formula & symmetry & system & expt. & functional & remark & result \\
\hline
β-PbF₂ & - & - & static permittivity 29 (fluorite, single crystal, 298 K) & LDA & - & static ε_r 24.3 \\
BaAg₂Sn₂ & I4/mmm, no. 139 & - & - & PET-MAD, harmonic (on a structure that the potential relaxed and DFT didn't) & - & lowest zone-center optical phonon frequency (MLIP, imaginary shown as negative) 5 cm-1; highest Γ-point phonon frequency without LO-TO splitting (machine-learning potential) 155 cm-1; phonon ω_min over cell-doubling q (ML potential, < 0 if imaginary) 3 cm-1; most negative phonon frequency (MLIP, 0 if no imaginary modes) -11 cm-1; MLIP maximum phonon frequency 163 cm-1 \\
NbHfCN & P4/mmm, no. 123 & - & - & PBEsol & - & ρ(300 K) 17.5 μΩ cm \\
NiGeSe & P2₁3, no. 198 & - & - & r2SCAN & - & ρ_calc 7.15 g/cc; cohesive energy 3.98 eV atom⁻¹; N(E_F) 0.12 per eV per atom \\
BiPdTe & P3̄m1, no. 164 & - & BiPdTe (cobaltite type, P213): superconducting temperature 1.2 K (approximate) & isotropic Eliashberg theory in PBEsol & - & superconducting critical temperature T_c from the isotropic Eliashberg equations 1.2 K \\
K₂MoO₄ & C2/m, no. 12 & - & - & HSE06 & - & calculated E_g (direct) 6.03 eV \\
LuNiSn & Pnma, no. 62 & - & - & r2SCAN & - & ρ_calc 10.16 g/cc; decomposition energy (negative if stable) -47 meV/atom; cohesive energy 4.74 eV atom⁻¹; N(E_F) 0.45 per eV per atom \\
BaSrHfTiO₆ & F4̄3m, no. 216 & - & - & PBEsol & - & mean electronic dielectric constant ε_∞ 5.397 \\
vacancy-ordered double perovskite Rb2PdBr6 & Fm-3m & - & - & PBEsol & without LO-TO splitting & highest optical phonon frequency at Γ 260 cm-1 \\
Rb₂AuInI₆ & C2/m, no. 12 & - & - & an optimally tuned hybrid (PBE-based, with a spin-orbit correction) & - & calculated lowest direct band gap minus fundamental band gap from the optimally tuned hybrid 0.48 eV \\
3R-MoSe₂ & R3m, no. 160 & - & - & optB86b-vdW & - & sliding barrier ΔE_slide 1.84 meV/Å²; energy barrier for interlayer sliding at the more resistant gap if two exist 1.84 meV/Å² \\
EuBi2O4Cl & P4/mmm & - & - & r2SCAN & - & largest atomic magnetic moment 6.00 Bohr magnetons; spontaneous magnetization 0.00 T; energetic preference for ferromagnetism over the lowest-lying alternative ordering -3 meV per magnetic atom \\
KNa₂PO₄ & I4̄2m, no. 121 & - & - & r2SCAN & - & heat of formation -2.38 eV atom⁻¹ \\
MgHg₃Se₄ & P4̄3m, no. 215 & - & - & r²SCAN+rVV10 & - & calculated band gap 0.29 eV \\
W₄S₃Te₅ & Pm, no. 6 & - & - & r²SCAN+D3(BJ) & - & cell parameter a 6.005 Å; unit cell dimension b 3.357 Å; unit-cell parameter c 14.29 Å; β angle of the conventional unit cell 95.06 deg \\
LuS & Fm3̄m, no. 225 & using the LaS cell parameters & - & PBEsol & - & calculated band gap 0.00 eV \\
NaCrGe₂O₆ pyroxene & - & - & - & PBE & - & largest atomic magnetic moment 2.36 Bohr magnetons; spontaneous magnetization 0.29 T; energetic preference for ferromagnetism over the lowest-lying alternative ordering 0.0 meV per magnetic atom \\
CdTe & - & ε_biax = -2% in the (001) plane & unstrained CdTe (F-43m): volume 34.01 Å³/atom (diffraction) & LAK & - & mean atomic volume 37.0 Å³ per atom \\
ZnAl2Te4 & Pc & - & - & r²SCAN+rVV10 & - & net magnetic moment μ 0.00 μ_B/atom \\
Cs₂Ag₂IBr₃ & Amm2, no. 38 & - & - & r²SCAN+rVV10 & - & ρ_calc 5.07 g/cc; decomposition energy (negative if stable) 14 meV/atom; cohesive energy 2.92 eV atom⁻¹ \\
wurtzite CdS & - & - & band gap 2.4 eV (greenockite) & HSE06 & - & calculated band gap 2.28 eV \\
CrI₂ & I4₁/amd, no. 141 & - & CrI2 (Cmcm): formation enthalpy -156.9 kJ/mol (298.15 K) & r²SCAN+rVV10 & - & heat of formation -0.59 eV atom⁻¹ \\
Pr3Ta2N6 & I4/mmm & - & - & r2SCAN & - & heat of formation -1.57 eV atom⁻¹ \\
AlCu & P4/nmm & - & - & PBE & - & density of states within about 0.2 eV of the Fermi energy 0.248 states/eV per atom; average Fermi velocity 9.024 10⁵ m/s \\
Ru₂TaSi & Fm3̄m, no. 225 & - & - & r2SCAN & - & mean atomic volume 14.2 Å³ per atom \\
LaRh & Pm3̄m, no. 221 & - & - & r²SCAN+rVV10 & - & net magnetic moment μ 0.00 μ_B/atom \\
Zr₃Co & Cmcm, no. 63 & without spin polarization & Zr3Co (Cmcm): volume 19.83 Å³/atom (diffraction) & r2SCAN & - & mean atomic volume 19.8 Å³ per atom \\
Na₂Se & Fm3̄m, no. 225 & using the Na₂S cell parameters & - & GW (G0W0@PBEsol) & - & calculated lowest direct band-gap energy E_dir 4.002 eV \\
BP & P-6m2 & - & BP (cubic, F-43m): formation enthalpy -29 kcal/mol (295 K, from violet phosphorus) & r2SCAN & - & heat of formation 0.99 eV atom⁻¹ \\
Na₂Pd & I4/mcm, no. 140 & - & - & r2SCAN & - & net magnetic moment μ 0.00 μ_B/atom \\
Rb₂I₆BrCl & P1̄, no. 2 & - & - & r²SCAN+rVV10 & - & mean atomic volume 42.6 Å³ per atom \\
Zr₆ReBi₂ & P6̄2m, no. 189 & - & - & PBEsol with the coupling to phonons & - & Sommerfeld coefficient 85.78 mJ/(mol K²) \\